Calculated properties

DFT (r2SCAN) run on PdRh5Te8 [F-43m] finished: hull distance = 0.0 meV atom⁻¹, cohesive energy per atom = 3.97 eV per atom, total DOS at the Fermi energy = 0.51 per eV per atom, Sommerfeld parameter γ from the bare DOS at EF = 16.8 mJ/(mol K²), ρ = 8.13 g/cm3, E_form (SOC) = -0.428 eV per atom
DFT (r2SCAN) run on CaPd5Sb3 [Cmcm] finished: hull distance = 58 meV atom⁻¹, cohesive energy per atom = 3.94 eV per atom, total DOS at the Fermi energy = 0.40 per eV per atom, Sommerfeld parameter γ from the bare DOS at EF = 8.37 mJ/(mol K²), ρ = 8.24 g/cm3, E_form (SOC) = -0.580 eV per atom
DFT (r2SCAN) run on SrIn4 [Cmcm] finished: hull distance = 77 meV atom⁻¹, cohesive energy per atom = 2.61 eV per atom, total DOS at the Fermi energy = 0.49 per eV per atom, Sommerfeld parameter γ from the bare DOS at EF = 5.80 mJ/(mol K²), ρ = 6.39 g/cm3
DFT (r2SCAN) run on Pd15AgSn4 [P4/mmm] finished: hull distance = 19 meV atom⁻¹, cohesive energy per atom = 4.27 eV per atom, total DOS at the Fermi energy = 0.59 per eV per atom, Sommerfeld parameter γ from the bare DOS at EF = 27.8 mJ/(mol K²), ρ = 11.37 g/cm3, E_form (SOC) = -0.390 eV per atom
DFT (r2SCAN) run on tantalum diantimonide (TaSb2) [I4/mcm] finished: hull distance = 115 meV atom⁻¹, cohesive energy per atom = 4.41 eV per atom, total DOS at the Fermi energy = 0.59 per eV per atom, Sommerfeld parameter γ from the bare DOS at EF = 4.17 mJ/(mol K²), ρ = 10.65 g/cm3, E_form (SOC) = -0.062 eV per atom [experiment: TaSb2 (C2/m): Sommerfeld coefficient = 1.2 mJ/(mol K²) (below 10 K, from the heat capacity, on a single crystal)]
DFT (r2SCAN) run on Ba2Pt12Ga7 [P-6] finished: hull distance = 64 meV atom⁻¹, cohesive energy per atom = 5.09 eV per atom, total DOS at the Fermi energy = 0.40 per eV per atom, Sommerfeld parameter γ from the bare DOS at EF = 19.9 mJ/(mol K²), ρ = 14.01 g/cm3, E_form (SOC) = -0.665 eV per atom
r²SCAN+rVV10 run on Mn3Pd2Te8 [C2/m] finished: hull distance = 95 meV atom⁻¹, cohesive energy per atom = 3.36 eV per atom, total DOS at the Fermi energy = 0.50 per eV per atom, Sommerfeld parameter γ from the bare DOS at EF = 15.3 mJ/(mol K²), ρ = 6.99 g/cm3, E_form (SOC) = -0.336 eV per atom
DFT (r2SCAN) run on Ta3Mn2Ru [P4/mmm] finished: hull distance = 10 meV atom⁻¹, cohesive energy per atom = 6.33 eV per atom, total DOS at the Fermi energy = 0.35 per eV per atom, Sommerfeld parameter γ from the bare DOS at EF = 4.92 mJ/(mol K²), ρ = 14.25 g/cm3, E_form (SOC) = -0.239 eV per atom
DFT (r2SCAN) run on ScMn6Ga6 [Imm2] finished: hull distance = 27 meV atom⁻¹, cohesive energy per atom = 3.39 eV per atom, total DOS at the Fermi energy = 0.46 per eV per atom, Sommerfeld parameter γ from the bare DOS at EF = 14.0 mJ/(mol K²), ρ = 6.66 g/cm3
DFT (r2SCAN) run on Sc4Rh7Sn6 [Im-3m] finished: hull distance = 69 meV atom⁻¹, cohesive energy per atom = 5.13 eV per atom, total DOS at the Fermi energy = 0.45 per eV per atom, Sommerfeld parameter γ from the bare DOS at EF = 18.0 mJ/(mol K²), ρ = 8.64 g/cm3, E_form (SOC) = -0.792 eV per atom
DFT (r2SCAN) run on SrNiIrSn2 [I-4m2] finished: hull distance = 92 meV atom⁻¹, cohesive energy per atom = 4.41 eV per atom, total DOS at the Fermi energy = 0.55 per eV per atom, Sommerfeld parameter γ from the bare DOS at EF = 6.45 mJ/(mol K²), ρ = 8.60 g/cm3, E_form (SOC) = -0.388 eV per atom
DFT (r2SCAN) run on Co4PdAl5 [P4/mmm] finished: hull distance = 19 meV atom⁻¹, cohesive energy per atom = 4.69 eV per atom, total DOS at the Fermi energy = 0.29 per eV per atom, Sommerfeld parameter γ from the bare DOS at EF = 6.9 mJ/(mol K²), ρ = 6.61 g/cm3
DFT (r2SCAN) run on BaCu2As2 [P4/nmm] finished: hull distance = 18 meV atom⁻¹, cohesive energy per atom = 3.72 eV per atom, total DOS at the Fermi energy = 0.35 per eV per atom, Sommerfeld parameter γ from the bare DOS at EF = 4.15 mJ/(mol K²), ρ = 6.91 g/cm3
DFT (r2SCAN) run on Y2Pd3GaGe4 [P-4m2] finished: hull distance = 41 meV atom⁻¹, cohesive energy per atom = 4.62 eV per atom, total DOS at the Fermi energy = 0.23 per eV per atom, Sommerfeld parameter γ from the bare DOS at EF = 5.5 mJ/(mol K²), ρ = 7.79 g/cm3
DFT (r2SCAN) run on CaAgSi2 [Cmcm] finished: hull distance = 42 meV atom⁻¹, cohesive energy per atom = 3.92 eV per atom, total DOS at the Fermi energy = 0.22 per eV per atom, Sommerfeld parameter γ from the bare DOS at EF = 2.12 mJ/(mol K²), ρ = 4.32 g/cm3
DFT (r2SCAN) run on Sr2MgCu4Si3 [P-4m2] finished: hull distance = 75 meV atom⁻¹, cohesive energy per atom = 3.78 eV per atom, total DOS at the Fermi energy = 0.36 per eV per atom, Sommerfeld parameter γ from the bare DOS at EF = 8.6 mJ/(mol K²), ρ = 4.95 g/cm3